DFT results

At the r²SCAN+rVV10 level, MgSe₄Sn₃ (space group R-3m) shows an energy above the convex hull of 73 meV per atom, an atomisation energy per atom of 3.53 eV per atom, a D(E_F) of 0.014 per eV per atom, an unrenormalised electronic heat capacity coefficient of 0.24 mJ/(mol K²), a ρ_calc of 5.69 g cm⁻³ and a formation energy E_f calculated with spin–orbit coupling (SOC) of -0.645 eV per atom.
At the r2SCAN level, B₂GaMn₂ (space group Cmmm) shows an energy above the convex hull of 89 meV per atom, an atomisation energy per atom of 4.62 eV per atom, a D(E_F) of 0.29 per eV per atom, an unrenormalised electronic heat capacity coefficient of 3.45 mJ/(mol K²) and a ρ_calc of 6.72 g cm⁻³.
According to r2SCAN, Mg2Ni12P7 (space group P-6) has an energy above the convex hull of 0.0 meV per atom, an atomisation energy per atom of 4.53 eV per atom, a D(E_F) of 0.64 per eV per atom, an unrenormalised electronic heat capacity coefficient of 31.7 mJ/(mol K²) and a ρ_calc of 6.52 g cm⁻³.
According to r2SCAN, AuS₄Ti₂ (space group Fd-3m) has an energy above the convex hull of 88 meV per atom, an atomisation energy per atom of 4.71 eV per atom, a D(E_F) of 0.40 per eV per atom, an unrenormalised electronic heat capacity coefficient of 6.65 mJ/(mol K²), a ρ_calc of 5.18 g cm⁻³ and a formation energy E_f calculated with spin–orbit coupling (SOC) of -1.194 eV per atom.
At the r2SCAN level, Ni₂Sc₃Zr₂ (space group C2/m) shows an energy above the convex hull of 50 meV per atom, an atomisation energy per atom of 4.94 eV per atom, a D(E_F) of 0.85 per eV per atom, an unrenormalised electronic heat capacity coefficient of 14.00 mJ/(mol K²) and a ρ_calc of 5.25 g cm⁻³.
According to r²SCAN+rVV10, CaIn₅S₈ (space group F-43m) has an energy above the convex hull of 73 meV per atom, an atomisation energy per atom of 3.80 eV per atom, a D(E_F) of 0.21 per eV per atom, an unrenormalised electronic heat capacity coefficient of 7.0 mJ/(mol K²) and a ρ_calc of 4.26 g cm⁻³.
At the r2SCAN level, AlGe₂ScZn (space group P3m1) shows an energy above the convex hull of 0.0 meV per atom, an atomisation energy per atom of 3.78 eV per atom, a D(E_F) of 0.17 per eV per atom, an unrenormalised electronic heat capacity coefficient of 2.00 mJ/(mol K²) and a ρ_calc of 4.97 g cm⁻³.
At the r2SCAN level, Ba2MnPd3As4 (space group P-4m2) shows an energy above the convex hull of 33 meV per atom, an atomisation energy per atom of 3.96 eV per atom, a D(E_F) of 0.40 per eV per atom, an unrenormalised electronic heat capacity coefficient of 9.4 mJ/(mol K²) and a ρ_calc of 7.36 g cm⁻³.
At the r2SCAN level, CoIr₂Rh (space group I-4m2) shows an energy above the convex hull of 22 meV per atom, an atomisation energy per atom of 6.10 eV per atom, a D(E_F) of 0.93 per eV per atom, an unrenormalised electronic heat capacity coefficient of 8.76 mJ/(mol K²), a ρ_calc of 16.93 g cm⁻³ and a formation energy E_f calculated with spin–orbit coupling (SOC) of -0.006 eV per atom.
According to r2SCAN, Sc6Ga2ON (space group Fm-3m) has an energy above the convex hull of 0.0 meV per atom, an atomisation energy per atom of 5.22 eV per atom, a D(E_F) of 0.53 per eV per atom, an unrenormalised electronic heat capacity coefficient of 12.5 mJ/(mol K²) and a ρ_calc of 4.42 g cm⁻³.
According to r2SCAN, CaHfCu2 (space group P4/mmm) has an energy above the convex hull of 82 meV per atom, an atomisation energy per atom of 4.13 eV per atom, a D(E_F) of 0.63 per eV per atom, an unrenormalised electronic heat capacity coefficient of 5.92 mJ/(mol K²), a ρ_calc of 7.48 g cm⁻³ and a formation energy E_f calculated with spin–orbit coupling (SOC) of -0.071 eV per atom.
According to r2SCAN, ordered Hf₀.₂₅Ti₀.₇₅N (space group Cmmm) has an energy above the convex hull of 31 meV per atom, an atomisation energy per atom of 6.85 eV per atom, a D(E_F) of 0.41 per eV per atom, an unrenormalised electronic heat capacity coefficient of 1.96 mJ/(mol K²), a ρ_calc of 7.80 g cm⁻³ and a formation energy E_f calculated with spin–orbit coupling (SOC) of -1.905 eV per atom.
At the r2SCAN level, Au₇Mn₃ (space group C2/m) shows an energy above the convex hull of 44 meV per atom, an atomisation energy per atom of 3.59 eV per atom, a D(E_F) of 0.37 per eV per atom, an unrenormalised electronic heat capacity coefficient of 8.8 mJ/(mol K²), a ρ_calc of 15.16 g cm⁻³ and a formation energy E_f calculated with spin–orbit coupling (SOC) of -0.244 eV per atom.
According to r2SCAN, MgPt₃ (space group Pm-3m) has an energy above the convex hull of 0.0 meV per atom, an atomisation energy per atom of 5.31 eV per atom, a D(E_F) of 0.94 per eV per atom, an unrenormalised electronic heat capacity coefficient of 8.88 mJ/(mol K²), a ρ_calc of 16.7 g cm⁻³ and a formation energy E_f calculated with spin–orbit coupling (SOC) of -0.595 eV per atom. In experiments on MgPt3 (Pm-3m), the formation enthalpy is -178 kJ/mol (at 298 K, by solution calorimetry).
According to r²SCAN+rVV10, TlReCl6 (space group R-3) has an energy above the convex hull of 9 meV per atom, an atomisation energy per atom of 3.27 eV per atom, a D(E_F) of 0.58 per eV per atom, an unrenormalised electronic heat capacity coefficient of 10.88 mJ/(mol K²), a ρ_calc of 5.06 g cm⁻³ and a formation energy E_f calculated with spin–orbit coupling (SOC) of -0.969 eV per atom.
According to r2SCAN, Mg₃Ni₂Y₂ (space group C2/m) has an energy above the convex hull of 19 meV per atom, an atomisation energy per atom of 3.47 eV per atom, a D(E_F) of 0.61 per eV per atom, an unrenormalised electronic heat capacity coefficient of 10.08 mJ/(mol K²) and a ρ_calc of 4.18 g cm⁻³.
According to r²SCAN+U, CrO₂ (space group C2/m) has an energy above the convex hull of 54 meV per atom, a D(E_F) of 0.17 per eV per atom, an unrenormalised electronic heat capacity coefficient of 1.23 mJ/(mol K²) and a ρ_calc of 4.64 g cm⁻³. Measurements on CrO2 (P42/mnm) find a Sommerfeld coefficient of 2.499 mJ/(mol K²) (fit including T^3/2 magnon term, specific heat) and a density of 4.9 g/cm³.
According to r2SCAN, In₃IrMg₂ (space group P6₃/mmc) has an energy above the convex hull of 172 meV per atom, an atomisation energy per atom of 3.06 eV per atom, a D(E_F) of 0.39 per eV per atom, an unrenormalised electronic heat capacity coefficient of 5.52 mJ/(mol K²), a ρ_calc of 7.73 g cm⁻³ and a formation energy E_f calculated with spin–orbit coupling (SOC) of -0.105 eV per atom.
At the r2SCAN level, ScNi3Al9 (space group R32) shows an energy above the convex hull of 0.0 meV per atom, an atomisation energy per atom of 4.41 eV per atom, a D(E_F) of 0.17 per eV per atom, an unrenormalised electronic heat capacity coefficient of 5.2 mJ/(mol K²) and a ρ_calc of 3.84 g cm⁻³.
According to r²SCAN+rVV10, AgGa2Se4 (space group I-4) has an energy above the convex hull of 84 meV per atom, an atomisation energy per atom of 3.32 eV per atom, a D(E_F) of 0.75 per eV per atom, an unrenormalised electronic heat capacity coefficient of 12.39 mJ/(mol K²) and a ρ_calc of 5.37 g cm⁻³.
According to r2SCAN, Cr2Mn3C2 (space group C2/c) has an energy above the convex hull of 98 meV per atom, an atomisation energy per atom of 4.51 eV per atom, a D(E_F) of 0.33 per eV per atom, an unrenormalised electronic heat capacity coefficient of 5.39 mJ/(mol K²) and a ρ_calc of 6.80 g cm⁻³.
At the r2SCAN level, Sc2NiIr3Si4 (space group P-4m2) shows an energy above the convex hull of 46 meV per atom, an atomisation energy per atom of 6.23 eV per atom, a D(E_F) of 0.38 per eV per atom, an unrenormalised electronic heat capacity coefficient of 9.0 mJ/(mol K²), a ρ_calc of 9.09 g cm⁻³ and a formation energy E_f calculated with spin–orbit coupling (SOC) of -0.948 eV per atom.
At the r2SCAN level, Ce₂CoS₅Zr (space group Cmc2₁) shows an energy above the convex hull of 72 meV per atom, an atomisation energy per atom of 5.59 eV per atom, a D(E_F) of 0.20 per eV per atom, an unrenormalised electronic heat capacity coefficient of 4.14 mJ/(mol K²) and a ρ_calc of 5.29 g cm⁻³.
At the r²SCAN+rVV10 level, PaSe₄Th₃ (space group I4/mmm) shows an energy above the convex hull of 45 meV per atom, an atomisation energy per atom of 6.22 eV per atom, a D(E_F) of 0.86 per eV per atom, an unrenormalised electronic heat capacity coefficient of 16.16 mJ/(mol K²), a ρ_calc of 10.18 g cm⁻³ and a formation energy E_f calculated with spin–orbit coupling (SOC) of -1.626 eV per atom.